DFT results

Ba3BrTl (P21/m) was studied in r²SCAN+rVV10, where its volume magnetization μ_0M equals 0.024 T and its spin polarisation P(E_F) equals 52 %. Within r²SCAN+U+rVV10, VO(H2PO2)2·H2O (C2/c) is found to have an O 2p orbital occupancy per atom of 4.9 and a DOS-weighted average of E − E_VBM over occupied O 2p states of -4.13 eV. Within r²SCAN, CP2V6 (C2/m) is found to have an imaginary part of the interband dielectric function at 3 eV of 16 and an imaginary part of the interband dielectric function at 5 eV of 11. Within r²SCAN+DMFT at 600 K with a fixed double counting, paramagnetic, AsNb (I41md) is found to have an energy gap from paramagnetic DMFT of 0.0 eV, a maximum instantaneous local moment along a single axis (DMFT) of 1.71 μ_B and a largest screened local moment along one axis from paramagnetic DMFT of 0.00 μ_B. When it is measured, the band gap is 0 eV (a metal, no gap). Within r²SCAN, Ge4IrPt3Sr2 (P-4m2) is found to have a plasma frequency ω_p of 4.21 eV, a √⟨v_F²⟩ of 5.85 ×10⁵ m/s, a λ × ρ_0 of 17.1 ×10⁻¹⁶ Ω m², a lowest Drude plasma frequency of 1.60 eV, a maximum plasma frequency of 5.03 eV and a ρλ along the most favorable axis of 11.9 ×10⁻¹⁶ Ω m². Within r²SCAN, Ca3Ga2N4 (C2/c) is found to have a B_0 of 117 GPa. monoclinic HfMo2O8 (C2/c) (+1% biaxial strain in the (001) plane) was studied in r²SCAN+SOC, where its calculated lowest direct band-gap energy E_dir equals 3.386 eV. C12H16MgO8 (P21/c) was studied in r²SCAN+rVV10, where its m_h* (∥ b) equals 29 m₀ and its hole effective mass along [001] equals 32 m₀. B2LaRh3 (10-10) (P6/mmm) (top layer half a layer of LaRh, then B) was studied in r²SCAN, where its E_surf equals 2.01 J m-2. O3Ru2 (R-3c) was studied in HSE06 (remark: doubtful: it includes the strain energy of another functional's geometry), where its E_f equals -0.89 eV/atom. Within r²SCAN, AgAtCa2O6 (R3) is found to have a main component V_zz of the EFG tensor at Ag of 1.85 ×10²¹ V/m², an EFG asymmetry parameter η at the Ag site of 0.00, a main component V_zz of the EFG tensor at At of 1.53 ×10²¹ V/m² and an EFG asymmetry parameter η at the At site of 0.00. Within r²SCAN+rVV10, C14H9CuN6S (Ama2) is found to have a mean atomic volume of 10.6 Å³/atom.